{"formula": "Pb2MgS3", "sg": "P-3m1, trigonal", "xc": "PBEsol", "electron effective mass m* [m_e]": 0.27}
{"formula": "BI3", "sg": "P63/mmc, hexagonal", "xc": "r2SCAN+D4", "electron effective mass m* [m_e]": 2.18}
{"formula": "CaWO4", "sg": "I41/amd, tetragonal", "xc": "r2SCAN", "electron effective mass m* [m_e]": 1.16}
{"formula": "ordered Ga0.5Al0.5N", "sg": "R-3m, rhombohedral", "xc": "PBEsol", "electron effective mass m* [m_e]": 0.32}
{"formula": "Na2Te", "sg": "Fm-3m, cubic", "case": "at 2 GPa", "xc": "AM05", "electron effective mass m* [m_e]": 0.22}
{"formula": "RbN3", "sg": "P4/mmm, tetragonal", "case": "at 12 GPa", "xc": "SCAN", "electron effective mass m* [m_e]": 0.56}
{"formula": "cubic ZnTe", "case": "+1% uniaxial strain along [111]", "xc": "PBE+D3", "electron effective mass m* [m_e]": 0.08, "expt.": "unstrained ZnTe (F-43m): electron mass 0.13 m_e"}
{"formula": "NaCl-type RbI", "case": "at 1 GPa", "xc": "PBE", "electron effective mass m* [m_e]": 0.32, "expt.": "RbI (Fm-3m) at ambient pressure: electron mass 0.72 m_e (polaron mass, low temperature, cyclotron resonance)"}
{"formula": "NaSrAs", "sg": "Pnma", "xc": "r2SCAN", "electron effective mass m* [m_e]": 0.44}
{"formula": "RbPbBr3", "sg": "Cmcm", "xc": "r2SCAN+rVV10", "electron effective mass m* [m_e]": 0.60}
{"formula": "cubic ZnS", "case": "-3% uniaxial strain along [001]", "xc": "LDA", "electron effective mass m* [m_e]": 0.17, "expt.": "unstrained ZnS (F-43m): electron mass 0.2 m_e (infrared cyclotron resonance in pulsed fields)"}
{"formula": "InB7N8", "sg": "Cmm2, orthorhombic", "xc": "PBE+D3(BJ)", "electron effective mass m* [m_e]": 0.77}
{"formula": "GeSi3", "sg": "P3m1", "case": "-1.5% uniaxial strain along [0001], other dimensions held", "xc": "GFN1-xTB (tight binding)", "electron effective mass m* [m_e]": 0.30}
{"formula": "WSSe", "case": "sheet, +4% uniaxial strain along a shortest lattice vector, other dimensions held", "xc": "GLLB-SC", "electron effective mass m* [m_e]": 0.28}
{"formula": "delafossite CuTaN2", "sg": "R-3m, rhombohedral", "xc": "r2SCAN+rVV10", "electron effective mass m* [m_e]": 0.40}
{"formula": "antifluorite Li2Se", "sg": "Fm-3m, cubic", "xc": "WC", "electron effective mass m* [m_e]": 0.37}
{"formula": "Cu2Hg2AsI3", "sg": "P-4m2, tetragonal", "xc": "r2SCAN", "electron effective mass m* [m_e]": 0.07}
{"formula": "BaAuSF", "sg": "P4/nmm, tetragonal", "xc": "PBEsol", "electron effective mass m* [m_e]": 0.30}
{"formula": "AuAlS3", "sg": "Pmma, orthorhombic", "xc": "r2SCAN", "electron effective mass m* [m_e]": 0.31}
{"formula": "AgAlO2", "sg": "I-42d, tetragonal", "xc": "r2SCAN", "electron effective mass m* [m_e]": 0.38}
{"formula": "Sn3Te2Br2", "sg": "R-3m, rhombohedral", "xc": "r2SCAN+rVV10", "electron effective mass m* [m_e]": 0.26}
{"formula": "corundum-type In2O3", "sg": "R-3c, rhombohedral", "case": "-2.4% biaxial strain in the (0001) plane", "xc": "PBE", "electron effective mass m* [m_e]": 0.17, "expt.": "unstrained In2O3 (Ia-3): electron mass 0.3 m_e (density-of-states)"}
{"formula": "ordered Sc0.5In0.5N", "sg": "R-3m, rhombohedral", "xc": "r2SCAN+rVV10", "electron effective mass m* [m_e]": 0.72}
{"formula": "RbYS2", "sg": "R-3m", "xc": "PBEsol", "electron effective mass m* [m_e]": 0.53}